GaAl7N8 (Cm) | r2SCAN | low-frequency dielectric constant 8.4
Cu2AgAu2Ga2 (C2/m, No. 12) | r2SCAN | energy width ΔE of the hyperbolic window 0.00 eV | average imaginary part of the interband relative permittivity (800–2500 nm) 50
hexagonal nickel(II) sulfide | r2SCAN | calculated band gap 0.67 eV; vs experimental value: band gap = 0.15 eV (hexagonal NiAs-type, low-temperature phase, single crystal, optical reflectivity)
SrTaF7 (P2_1/m, No. 11) | r2SCAN | average partial charge on strontium by Bader partitioning 1.78 e | average partial charge on tantalum by Bader partitioning 3.30 e | average partial charge on fluorine by Bader partitioning -0.73 e